How well do first-principles methods describe NbO (Pm-3m)?

Thermal expansion at 300 K. Measurements give 4.8 10⁻⁶/K (295 to 1123 K, quoted in a table). Calculations give 4.8 10⁻⁶/K with a learned potential, quasi-harmonic to first order, on a structure that the potential relaxed and DFT didn't.

Heat capacity at 300 K. Measurements give 9.86 cal/(mol K) (heat capacity, 298 K), 41.112 J/(mol K) (heat capacity, NaCl type with ordered vacancies, 298.15 K, from fit to enthalpy data measured at 420-1702 K) and 41.3 J/(mol K) (heat capacity, 298.15 K, evaluated compilation). Calculations give 39.6 J/(K mol NbO) with a learned potential, quasi-harmonic to first order, at constant pressure, without any electrons' part, on a structure that the potential relaxed and DFT didn't.